Crystal, Symmetry, Case, lab value, Method, Remark, Result
zirconium tin telluride (ZrSnTe₄), "P3̄m1, No. 164", "Bi_Te defect (next to 3 Zr), x_Bi = 25%", -, DFT (LDA), -, D(E) averaged from about 0.4 eV below to about 0.4 eV above EF 0.592 states/eV per atom
RbKPtTe2, Imm2, -, -, r2SCAN+rVV10, -, magnetic moment per atom 0.00 μB/atom
lithium copper silicide (Li₁₅Cu₈Si₆), "P3̄, No. 147", -, -, BEEF-vdW, -, enthalpy of formation -0.14 eV per atom
3R-WS₂, -, "ultrathin sheet, thickness 1 layer", -, vdW-DF, -, cleaving energy 0.36 J m-2
K₇AgSc₈Cl₁₆F₁₆, "Fmm2, No. 42", -, -, DFT (r2SCAN), -, magnetic moment per atom 0.00 μB/atom
barium lead arsenide (BaPb₂As₂), "R3̄m, No. 166", -, -, rev-vdW-DF2, -, crystallographic density Dx 7.25 g/cm^3; E_compound − E_competing phases -67 meV atom⁻¹; DOS(EF) 0.01 per eV per atom
YB₂C₂, "P4/mbm, No. 127", -, -, DFT (r2SCAN), -, D(E) averaged from about 0.2 eV below to about 0.2 eV above EF 0.174 states/eV per atom
La₉Co intermetallic, "P3̄m1, No. 164", -, -, DFT (r2SCAN), -, largest atomic magnetic moment 1.60 Bohr magnetons; magnetization 0.05 T; magnitude of the spin polarization at the Fermi level 12 %
hafnium niobium carbide (HfNbC₂), "P3̄m1, No. 164", -, -, DFT-PBEsol, -, elastic Debye temperature θD 566.5 K
potarite (PdHg), -, -, -, r2SCAN with the coupling to phonons, -, electronic specific heat coefficient γ calculated with r2SCAN 1.32 mJ/(mol K²)
orthorhombic Ca₂Si, -, -, -, Boltzmann equation in r2SCAN, -, "off-diagonal fraction κOD/κL at room temperature (BTE, r2SCAN) 12 %; lattice thermal conductivity (κxx + κyy + κzz)/3 at room temperature in r2SCAN 2.4 W/m-K; r2SCAN Boltzmann-transport lattice thermal conductivity anisotropy (highest/lowest direction) at room temperature 1.14; minimum over directions of the lattice thermal conductivity κl at room temperature from r2SCAN Boltzmann transport 2.23 W/m-K; mean ratio of phonon line width to phonon frequency at room temperature (DFT-BTE, r2SCAN) 2.2 %"
HfZrAl₄ intermetallic, "P3̄m1, No. 164", -, -, DFT (r2SCAN), -, enthalpy of formation -0.56 eV per atom
stannite-type Cu₂MnSnSe₄, -, -, -, r2SCAN+rVV10, -, volume 23.3 Å³ per atom
rock-salt LaSe, Fm-3m, -, -, DFT (r2SCAN), -, D(E) averaged from about 0.2 eV below to about 0.2 eV above EF 0.608 states/eV per atom; average Fermi velocity 6.815 10⁵ m/s; GH 34.21 GPa; isotropic Young's modulus in the Voigt–Reuss–Hill (VRH) scheme 88.77 GPa; elastic stiffness c11 178.3 GPa; elastic stiffness c12 20.34 GPa
iron carbide (Fe₃C), -, "thin film exposing the (100) face, thickness: approx. 8 Å", -, DFT-PBE, -, theoretical band gap Eg 0.00 eV
Na2CdO2, C2, -, -, DD-r2SCANH with spin-orbit coupling, -, difference between the lowest direct and fundamental band gaps (E_dir − Eg) in DD-r2SCANH 0.00 eV
tantalum niobium nitride (TaNb₃N₄), "Pmm2, No. 25", +4.5% biaxial strain parallel to (001), -, DFT-PBEsol, -, min. optical phonon freq. at Γ (imag. as negative) 152.0 cm^-1
Ga2Al2As3Sb, R3m, "(11-20) surface, 4.2 Å film", -, DFT (LDA), doubtful: it includes the strain energy of another functional's geometry, surface formation energy 0.62 J m-2
tetragonal GeP, -, -, "GeP (C2/m): volume 20.75 Å³/atom (90 K, diffraction)", r2SCAN+D4, -, volume 17.6 Å³ per atom
LuTaO4, I-4m2, on the lattice of ScTaO4, -, DFT (LDA), -, elastic stiffness c11 520.5 GPa; elastic stiffness c12 140.9 GPa; elastic stiffness c13 179.6 GPa; elastic stiffness c33 237.4 GPa; elastic stiffness c44 -1.18 GPa
(001) SrSm₂S₂F₄ surface, "P4/nmm, No. 129", -, -, DFT (r2SCAN), -, surface formation energy 0.24 J m-2
anatase TiO₂, "I4₁/amd, No. 141", 7.5 GPa, "TiO2 (anatase, I41/amd) at ambient pressure: band gap 3.26 eV", GFN1-xTB (tight binding), -, theoretical band gap Eg 1.70 eV
SbAsO₄, "P2₁/m, No. 11", -, -, DD-RSH-CAM with spin-orbit coupling, -, theoretical excess of the smallest direct bandgap over the fundamental bandgap at the DD-RSH-CAM level 0.28 eV
strontium yttrium oxide (SrY₂O₄), "Cmcm, No. 63", -, "SrY2O4 (Pnma): density 5.28 g/cm³ (polycrystal, 298 K, 98.8% dense, geometric measurement)", DFT-PBE, -, crystallographic density Dx 5.17 g/cm^3; atomization energy per atom 6.51 eV per atom